Computed values

## AsCuOPd (space group P4/nmm), (100)-oriented surface, 3.9 Å thin film
DFT (LDA) results
workfunction: 5.4 eV

## cubic VH₂(110) on a rhombohedral Ba₃W₂O₉(011̄2) substrate
r2SCAN+rVV10 results
remark: this method failed a lab check: work of separation
W_sep: 0.916 J m⁻²

## Ce₃K₄NaO₈ (space group R3̄m)
r2SCAN+U results
per-atom electron population of the occupied O(2p) states: 4.9
DOS-weighted average of E − EF over occupied O 2p states: -3.43 eV

## La₆PtRhRu₂ (space group R3)
DFT-r2SCAN results
R(450 nm): 51 %
R(550 nm): 52 %
R(633 nm): 50 %
R(650 nm): 51 %

## monoclinic HfSe₃(001) on a cubic C(111) substrate
r2SCAN+rVV10 results
minimum interfacial distance: 1.99 Å

## Ni₅Th (space group P6/mmm)
DFT-r2SCAN results
lightness (L*): 84
CIE 1976 a* coordinate: -1
b* value: 7
C*ab: 7

## CaCr₅La₉O₃₀Ti₅ (space group P1)
DFT-r2SCAN results
asymptotic Curie temperature: -187 K

## AlB₃P₂Sb₂ (space group Cmm2), under 3 GPa
DFT (LDA) results
remark: without LO-TO splitting
highest-frequency Γ mode without LO–TO splitting: 651 cm-1

## antifluorite magnesium methanide
DFT-r2SCAN results
bulk modulus: 98 GPa
measured: bulk modulus 87 GPa (cubic)

## CaIn₄ (space group Imma)
DFT-r2SCAN results
R(450 nm): 78 %
R(550 nm): 80 %
R(633 nm): 82 %
R(650 nm): 82 %

## Na3ScBr6 (space group P21/c)
derived from HSE06, and from the study of self-trapping (r2SCAN+rVV10, with the carrier's self-interaction removed), with any spin-orbit correction results
computed separation of the self-trapped hole level from the CBM (any SOC correction included in the gap): 2.42 eV

## SiSn₂Ta₅ (space group I4/mcm)
DFT-r2SCAN results
remark: metallic, and in good metals electrons carry most of the heat
K/μ: 1.98
vl: 4.86 km s⁻¹
transverse elastic wave velocity vt: 2.67 km s⁻¹
mean sound velocity vm: 2.97 km s⁻¹
ΘD: 339 K
κL,min: 0.83 W/mK

## Ni3Pd (space group I4/mmm)
EAM (force field) results
c44: 90.05 GPa
isotropic Poisson ratio (VRH): 0.328
polycrystalline longitudinal elastic wave velocity vl: 4.945 km s⁻¹
S-wave velocity of the polycrystalline material: 2.503 km s⁻¹
Debye temperature from elastic constants: 364.7 K

## Ru₅TaTi₆ (space group Immm)
DFT-r2SCAN results
shear modulus of elasticity: 89.3 GPa
Young modulus: 235 GPa
lateral contraction ratio ν: 0.31
density: 9.08 g/cc
modulus of hydrostatic compression: 211 GPa
universal anisotropy index A^U: 0.19

## LiSTl (space group P4/nmm), electron trapped by its own lattice distortion
r2SCAN+rVV10 results
remark: no self-trapped carrier was found
trapping energy E_trap: 0.00 eV

## Rb3K5Pd4S4Se4 (space group P1)
MACE-MPA-0+D3(BJ) (machine-learned potential) results
bulk modulus: 31 GPa

## CoHf₆Sb₂ (space group P6̄2m)
DFT-r2SCAN results
bulk modulus: 134 GPa

## rock-salt magnesium monosulfide (space group Fm3̄m), Mg vacancy, defect formation energy minimized over growth conditions
r2SCAN with HSE06 band edges results
formation energy with the Fermi level at midgap: 0.30 eV

## Ba₂O₃Zn (space group Immm)
MS-PBEl results
volume per atom: 18 Å³ per atom
measured: Ba2O3Zn (C2/c): volume 17.36 Å³/atom (diffraction)

## I₃O₂Rb₇ (space group Cmmm)
r2SCAN+rVV10 results
electron m* (∥ c): 0.30 mₑ
a-axis electron effective mass: 0.36 mₑ
electron effective mass me* along the b direction: 0.39 mₑ

## AlNOZn (space group Pmc2₁), O vacancy, equilibrated with the crystal's decomposition phases
r2SCAN with HSE06 band edges results
remark: further charges may be stable
formation energy with the Fermi level at midgap: 2.46 eV

## AlPt₂Zn (space group P4/mmm)
DFT-r2SCAN results
lightness (L*): 75
CIE 1976 a* coordinate: 8
b* value: 7
C*ab: 10

## La₂Te₄V (space group P2₁/m)
r2SCAN+rVV10 results
volume per atom: 31 Å³ per atom

## Pd₂PtTa (space group P4/mmm)
HISS results
remark: without LO-TO splitting
highest-frequency Γ mode without LO–TO splitting: 211 cm-1

## corundum-type Mg₄O₉Ta₂
DFT-r2SCAN results
shear modulus of elasticity: 86 GPa
Young modulus: 219 GPa

## titanium(IV) oxide(B) (space group C2/m), +2.25% [001]/[010] shear strain
DFT-HSE06 results
computed electronic band gap: 4.4 eV
measured: TiO2 (TiO2 (B), C2/m): band gap 3.0 eV (n-type)

## MgAu4Zn2Al (space group R-3m)
DFT-r2SCAN results
shear modulus of elasticity: 23.4 GPa
Young modulus: 65.8 GPa
lateral contraction ratio ν: 0.41
density: 12.5 g/cc
modulus of hydrostatic compression: 119 GPa
universal anisotropy index A^U: 6.7

## CaClF₂H (space group P2₁/m)
r2SCAN + spin-orbit coupling results
valence-band spin splitting Δv: 0.00 meV
VB spin-splitting coefficient α: 0.00 eV Å
conduction-electron spin splitting: 0.00 meV
conduction-band spin-splitting constant α: 0.00 eV Å

## Ba2Zn3As2O2 (space group I4/mmm)
DFT-r2SCAN results
bulk modulus: 70 GPa

## BiMn₃Pd₁₂ (space group P4/mmm)
r2SCAN + spin-orbit coupling results
μ₀M_spin: 0.70 T

## tetragonal CdAs₂(100) on a hexagonal WS₂(0001) substrate
r2SCAN+rVV10 results
W_sep: 0.288 J m⁻²
minimum interfacial distance: 2.82 Å
interface dipole: 0.0791 eV

## Ni2CuTe6 (space group C2/m)
rVV10 results
remark: without LO-TO splitting
highest-frequency Γ mode without LO–TO splitting: 200 cm-1